Computed values

* K₂C₅O₉N₈ (P1̄, #2): r²SCAN shifted to the HSE06 gap n(589 nm) at 16° from the b axis 1.69, refractive index at 589 nm for light polarized at 24° to a 1.95, refractive index (589 nm, 15° from c) 2.00
* C₆H₁₆Cl₄N₂Pb (P2₁/c, #14): r²SCAN shifted to the HSE06 gap with spin–orbit coupling refractive index along a* (λ = 589 nm) 1.78, RI at 589 nm (along b) 1.81, refractive index nc at 589 nm 1.84
* γ′-GaSe (R-3m): r²SCAN+rVV10 shifted to the HSE06 gap RI at 589 nm (polarization ⊥ c) 2.88, refractive index nc at 589 nm 2.92; vs observed: GaSe (P-6m2): refractive index = 2.993 (at 630 nm, in the basal plane, quoted from Abdullaev 1975); GaSe (phase not stated): refractive index = 2.46 (single crystal, at 3000 nm, along c)
* RbLiF3 (P21/c): r²SCAN shifted to the HSE06 gap refractive index (589 nm, 50° from c) 1.40, RI at 589 nm (along b) 2.22, refractive index at 589 nm for light polarized at 20° to a 2.96